When In (In type, tI2, I4/mmm, 2 atoms per cell, 298 K) is measured, the cell volume is 52.35 Å³, or 26.17 Å³ per atom.

When NiSb (breithauptite, niccolite type, P63/mmc, Z = 2, 298 K, X-ray diffraction) is measured, the cell volume is 69.37 Å³, or 17.34 Å³ per atom.

Researchers measured Tb2GeB2O8 (Pbcn, 52 atoms per cell, 293 K, diffraction) and found that its cell volume is 551 Å³, or 10.60 Å³ per atom.

Researchers measured C6H5O (P-1, Z = 4, 100 K, diffraction) and found that its cell volume is 459.5 Å³, or 9.57 Å³ per atom.

When MgTi2O5 (Cmcm, 32 atoms per cell, powder XRD) is measured, the cell volume is 364.8 Å³, or 11.40 Å³ per atom.

Researchers measured PH5NO4 (P21/c, 44 atoms per cell, diffraction) and found that its cell volume is 380.2 Å³, or 8.64 Å³ per atom.

Researchers measured CdPd3O4 (Pm-3n, 16 atoms per cell, diffraction) and found that its cell volume is 189.3 Å³, or 11.83 Å³ per atom.

Researchers measured LaGe (Pnma, Z = 4, polycrystal, powder X-ray diffraction) and found that its cell volume is 213.7 Å³, or 26.71 Å³ per atom.

Researchers measured NaMnH2CSO6 (C2/c, 96 atoms per cell, 296 K, diffraction) and found that its cell volume is 1124 Å³, or 11.71 Å³ per atom.

Researchers measured Cu2FeSnS4 (stannite, I-42m, Z = 2) and found that its cell volume is 317.9 Å³, or 19.87 Å³ per atom.

Researchers measured UNiSn (F-43m, Z = 4, diffraction) and found that its cell volume is 260.2 Å³, or 21.68 Å³ per atom.

Researchers measured LaOF (tetragonal, P4/nmm, 6 atoms per cell, powder, phase in 20% SrO/LaF3 catalyst, XRD) and found that its cell volume is 97.69 Å³, or 16.28 Å³ per atom.

Researchers measured ErS (Fm-3m, Z = 4) and found that its cell volume is 159.6 Å³, or 19.95 Å³ per atom.

When UCoGe (Pnma, Z = 4, polycrystal, X-ray diffraction) is measured, the cell volume is 208.3 Å³, or 17.36 Å³ per atom.

Researchers measured Zr2Se (Pnnm, Z = 12, diffraction) and found that its cell volume is 719.1 Å³, or 19.98 Å³ per atom.

When Nb3Ni3C (eta (filled Ti2Ni type), Fd-3m, 112 atoms per cell) is measured, the cell volume is 1601 Å³, or 14.29 Å³ per atom.

When C4H6ON4 (P21/c, 60 atoms per cell, 173 K, diffraction) is measured, the cell volume is 508.8 Å³, or 8.48 Å³ per atom.

Researchers measured KAgF3 (Pnma, Z = 4, 293 K, diffraction) and found that its cell volume is 321.8 Å³, or 16.09 Å³ per atom.

Researchers measured Cu3WO6 (Pa-3, 80 atoms per cell, diffraction) and found that its cell volume is 940.3 Å³, or 11.75 Å³ per atom.

When Lu6FeSb2 (P-62m, 9 atoms per cell, diffraction) is measured, the cell volume is 223.8 Å³, or 24.87 Å³ per atom.

When RbVH4O2F4 (C2/c, Z = 4, diffraction) is measured, the cell volume is 571.1 Å³, or 11.90 Å³ per atom.

When YAlO3 (hexagonal, P63/mmc, 10 atoms per cell) is measured, the cell volume is 123.2 Å³, or 12.32 Å³ per atom.

Researchers measured C3H3AsNCl2 (P-1, 40 atoms per cell, 293 K, diffraction) and found that its cell volume is 613.6 Å³, or 15.34 Å³ per atom.

Researchers measured C7H10N2O2 (P-1, Z = 2, 150 K, diffraction) and found that its cell volume is 363.6 Å³, or 8.66 Å³ per atom.

When CaPb3 (Cu3Au type, Pm-3m, Z = 1, at 75.2 at.% Pb) is measured, the cell volume is 117.7 Å³, or 29.43 Å³ per atom.

Researchers measured CsCu4Se3 (P4/mmm, 8 atoms per cell) and found that its cell volume is 168.5 Å³, or 21.06 Å³ per atom.

When C6H5AsN2S2 (P-1, 32 atoms per cell, 93 K, diffraction) is measured, the cell volume is 413.8 Å³, or 12.93 Å³ per atom.

Researchers measured Sn5Ir6B2 (P-62m, Z = 1) and found that its cell volume is 210.3 Å³, or 16.18 Å³ per atom.

When Cr3Ge (β-W type, Pm-3n, 8 atoms per cell) is measured, the cell volume is 98.23 Å³, or 12.28 Å³ per atom.

Researchers measured La2O3 (hexagonal La2O3 type, P-3m1, 5 atoms per cell, X-ray diffraction) and found that its cell volume is 81.86 Å³, or 16.37 Å³ per atom.

When Ba3Si2B6O16 (P-1, Z = 1, 298 K, diffraction) is measured, the cell volume is 310.1 Å³, or 11.49 Å³ per atom.

Researchers measured ZrIr2 (MgCu2 type (C15), Fd-3m, 24 atoms per cell) and found that its cell volume is 396.4 Å³, or 16.52 Å³ per atom.